| formula | symmetry | system | functional | result | experiment |
|---|---|---|---|---|---|
| AlGaZrSc | P2/m, #10 | - | DFT-r2SCAN | energy above hull (E_hull) 108 meV atom⁻¹; atomisation energy per atom 4.56 eV atom⁻¹; DOS at the Fermi level 0.56 per eV per atom; Sommerfeld parameter γ from the bare DOS at EF 5.28 mJ/(mol K²); density 5.11 g/cm³ | - |
| CdAuNiSr | R3m, #160 | +3% isotropic strain within the (11-20) plane | PBEsol+DMFT | electronic specific-heat coefficient γ 5.468 mJ/(mol K²) | - |
| YCoGe | P4/nmm | - | PBEsol+DMFT | electronic specific-heat coefficient γ 7.947 mJ/(mol K²) | YCoGe (Pnma): Sommerfeld coefficient 6.6 mJ/(mol K²) (below 10 K, from the specific heat, on a single crystal) |
| VAlGaF6 | P312, #149 | - | r2SCAN+U | vibrational contribution to the entropy at 50 K 30.6 J/(mol K); vibrational contribution to the entropy at 100 K 75.6 J/(mol K); vibrational contribution to the entropy at 200 K 159.3 J/(mol K); vibrational contribution to the entropy at 298 K 226.8 J/(mol K); vibrational contribution to the entropy at 600 K 367.2 J/(mol K); vibrational contribution to the entropy at 1000 K 478.8 J/(mol K) | - |
| Cu17Sc2 | P63/mmc, #194 | - | r2SCAN, quasi-harmonic to first order, at constant pressure, with the electrons' part, if any | heat capacity at constant pressure at 300 K (r2SCAN) 466 J/(mol K) | - |
| MoMn2N | R3m, #160 | (11-20) plane strained biaxially by +2%, remaining dimensions unchanged | PBEsol+DMFT | electronic specific-heat coefficient γ 29.424 mJ/(mol K²) | - |
| Sn2Cu2La | P21/m, #11 | - | DFT-r2SCAN | energy above hull (E_hull) 0.0 meV atom⁻¹; atomisation energy per atom 4.15 eV atom⁻¹; DOS at the Fermi level 0.36 per eV per atom; Sommerfeld parameter γ from the bare DOS at EF 4.25 mJ/(mol K²); density 7.79 g/cm³; spin-orbit-corrected formation energy per atom -0.502 eV atom⁻¹ | - |
| Ga5Cu3Sr2 | P-4m2, #115 | - | DFT-r2SCAN | energy above hull (E_hull) 77 meV atom⁻¹; atomisation energy per atom 3.28 eV atom⁻¹; DOS at the Fermi level 0.33 per eV per atom; Sommerfeld parameter γ from the bare DOS at EF 7.9 mJ/(mol K²); density 6.13 g/cm³ | - |